First-principles data

r²SCAN run on amorphous indium germanium aluminum tin oxide (In0.62Ge0.25Al0.08Sn0.05O1.65) (remark: a learned potential made the glass) finished: dielectric constant κ (static) = 13.837
r²SCAN run on intermetallic SrPt2In2 (I4/mmm, no. 139) finished: ε″ (interband, 0.5 eV) = 39, ε″ (interband, 0.75 eV) = 43, ε″ (interband, 1 eV) = 31, ε″ (interband, 1.25 eV) = 18, ε″ (interband, 1.5 eV) = 12, ε″ (interband, 2 eV) = 8.4
r²SCAN run on intermetallic VMo5Al2 (P-4m2, no. 115) (remark: metallic, and in good metals electrons carry most of the heat) finished: electronic thermal conductivity κ_e at 300 K estimated using the Wiedemann-Franz law = 26 W/m-K, bulk/shear modulus ratio = 1.81, longitudinal sound velocity v_L = 6.97 km/s, shear wave velocity = 3.93 km/s, mean acoustic wave velocity = 4.37 km/s, Θ_D = 529 K, minimum lattice thermal conductivity = 1.4 W/m-K
r2SCAN+rVV10 run on P6_3/mmc Nb2GaC(0001)/P6_3mc AlN(0001)B stack, fit 2 (remark: this method failed a lab check: work of separation) finished: W_sep = 4.13 J m⁻²
SevenNet-0 (machine-learned potential) run on barium calcium sulfide Ba2CaS3 (P-3m1, no. 164) finished: bulk modulus K = 45 GPa
r²SCAN run on intermetallic ZnGa12Al7 (R-3, no. 148) finished: reflectivity at 450 nm = 90 %, reflectivity at 550 nm = 90 %, reflectivity at 633 nm = 90 %, reflectivity at 650 nm = 90 %
r2SCAN with HSE06 band edges run on strontium zirconium titanium oxide Sr4Zr3TiO12 (P-1, no. 2), vacant Sr site, 2i site at (0.0, 0.48, 0.74), under the growth conditions most favorable for the defect (remark: further charges may be stable) finished: ΔH_f (E_F = E_VBM + E_g/2) = 1.23 eV
r²SCAN run on sodium barium aluminum sulfide NaBaAlS3 (Pnma, no. 62) finished: E_hull = 0.0 meV/atom, cohesive energy of the solid = 4.39 eV per atom, crystallographic density D_x = 3.13 g/cm^3
r²SCAN run on YSc3C2Te2 (P3m1, no. 156) finished: density of states at the Fermi level = 0.18 per eV per atom
r²SCAN run on ScAl2CON (R-3m, no. 166), for T = 300 K finished: lattice thermal conductivity along the a axis within a single 100 nm grain = 18 W/m-K, lattice thermal conductivity along the b axis within a single 100 nm grain = 18 W/m-K, κ_L along c in a single 100 nm grain = 8.2 W/m-K
r²SCAN run on Sr2ZnGa3Ge4 (P-4m2) (remark: metallic, and in good metals electrons carry most of the heat) finished: bulk/shear modulus ratio = 2.20, longitudinal sound velocity v_L = 4.13 km/s, shear wave velocity = 2.20 km/s, mean acoustic wave velocity = 2.45 km/s, Θ_D = 263 K, minimum lattice thermal conductivity = 0.61 W/m-K
a hybrid's calculation of manganese's light (HSE06 ΔSCF on r2SCAN+U's structure, scaled to measurement) run on Ca2Mg2ThGe3O12 (I-42d, no. 122) finished: E_em(Mn²⁺) = 1.77 eV
GGA-PBEsol run on intermetallic TiVMn3Sn (P3m1, no. 156) finished: shear modulus = 107 GPa, Young modulus = 273 GPa
r2SCAN+SOC run on Y3MoC3 (Cmcm) finished: density of electronic states g(E) within roughly 0.4 eV on either side of the Fermi level = 0.408 states/eV per atom
r2SCAN+rVV10 run on K3Li3MgI8 (R-3m) finished: zz component of the K electric-field-gradient tensor in its principal axis system = -1.21 ×10²¹ V/m², K-site field-gradient asymmetry parameter = 0.19, magnitude of C_Q(K) = 1.76 MHz, highest-frequency K NQR line = 0.886 MHz, zz component of the Li electric-field-gradient tensor in its principal axis system = 0.008 ×10²¹ V/m², Li-site field-gradient asymmetry parameter = 0.24
HSE06+BSE run on NaH2N (P-42_1m, no. 113), -1.5% biaxial strain parallel to (001), zero out-of-plane strain finished: binding energy E_b of the lowest-energy direct exciton = 0.855 eV, E_opt (first bright exciton) = 3.312 eV, refractive index at λ = 589 nm from the Bethe–Salpeter equation = 1.841
GGA-PBEsol run on neodymium rhenium germanide NdReGe (P4/nmm, no. 129) finished: crystallographic density D_x = 11.07 g/cm^3, mean NN distance = 2.718 Å, unit-cell edge length a = 4.079 Å, lattice constant c = 7.265 Å, Re–neighbour distance averaged over the 4 closest atoms = 2.578 Å
r²SCAN run on FeTeS (Pmn2_1, no. 31), for T = 300 K finished: cubic anharmonicity of the forces at classical thermal amplitudes as a percentage of the harmonic term = 11, 100 × τ_4ph⁻¹/τ_total⁻¹ for heat-carrying modes = 2, off-diagonal contribution to lattice thermal conductivity in percent = 0.00
GGA-PBEsol run on rock-salt ScSe (Fm-3m), -4.5% biaxial strain in the (111) plane finished: density of electronic states g(E) within roughly 0.2 eV on either side of the Fermi level = 0.533 states/eV per atom, average electron speed at the Fermi level = 6.687 10⁵ m/s, strain energy per atom = 26.90 meV/atom, mean biaxial stress (tension positive) = -5.050 GPa
PET-OMat-S (machine-learned potential) run on barium magnesium cadmium germanide Ba2Mg3CdGe4 (C222, no. 21) finished: V/N = 25.3 Å3/atom
r2SCAN+rVV10 run on I4/mcm Ta5Si3(110)/Aea2 Si2CN4(100) stack finished: shortest nearest-neighbour distance across the interface = 2.20 Å, interface dipole = -0.940 eV
r²SCAN run on BaNi2AsP (I4mm, no. 107) finished: zz component of the Ba electric-field-gradient tensor in its principal axis system = -6.03 ×10²¹ V/m², Ba-site field-gradient asymmetry parameter = 0.00, magnitude of C_Q(Ba) = 34.4 MHz, highest-frequency Ba NQR line = 17.2 MHz, zz component of the Ni electric-field-gradient tensor in its principal axis system = 1.20 ×10²¹ V/m², Ni-site field-gradient asymmetry parameter = 0.01
r²SCAN run on intermetallic Y3Ag2Sn4 (C2/m, no. 12) finished: bulk modulus K = 72 GPa
HSE run on hafnium triselenide (HfSe3) (P2_1/m, no. 11), (10-1) surface plane, Se-terminated, with 2 Se beneath, from the bulk band edges finished: surface ionization potential (IP) = 5.52 eV
r²SCAN run on AgAsS (Pnma, no. 62) finished: electron m* (∥ b) = 0.12 m_0, electron effective mass m_e* along the c direction = 0.83 m_0, electron effective mass along a = 1.1 m_0
r²SCAN run on CaTi2O4-type magnesium aluminum oxide, for T = 300 K finished: lattice thermal conductivity (κ_l) along [100] = 19 W/m-K, lattice thermal conductivity along [010] = 14 W/m-K, κ_L,c = 12 W/m-K [experimental value: MgAl2O4 (spinel, Fd-3m): thermal conductivity = 15.1 W/(m K) (ceramic), thermal conductivity = 14.6 W/(m K) (298 K)]
r²SCAN run on NaCaVO4 (Cmcm) finished: average Na vibrational frequency ω_av = 171 cm^-1, average Ca vibrational frequency ω_av = 218 cm^-1, average V vibrational frequency ω_av = 423 cm^-1, average O vibrational frequency ω_av = 419 cm^-1
r2SCAN+rVV10 run on Ba4SbTe2 (I41/amd) finished: density of states at the Fermi energy including spin-orbit interaction = 0.25 per eV per atom
r²SCAN run on Heusler Pd2MnGe (Fm-3m) finished: crystallographic density D_x = 9.53 g/cm^3, energy relative to competing phases = 63 meV/atom, cohesive energy of the solid = 4.25 eV per atom, N(E_F) = 0.41 per eV per atom
r2SCAN+rVV10 run on niobium palladium telluride Nb2PdTe6 (C2/m, no. 12) finished: reflectivity at 450 nm = 41 %, reflectivity at 550 nm = 41 %, reflectivity at 633 nm = 44 %, reflectivity at 650 nm = 44 %
r²SCAN run on intermetallic Ti3Ga (I4/mmm, no. 139) finished: crystallographic density D_x = 5.456 g/cm^3, mean NN distance = 2.757 Å, unit-cell edge length a = 3.898 Å, lattice constant c = 8.544 Å, average of the 12 shortest interatomic distances from the Ga site = 2.847 Å
r²SCAN run on NaC2O2 (C2/m, no. 12) (remark: without LO-TO splitting) finished: maximum zone-center phonon frequency (no LO-TO splitting) = 1836 cm^-1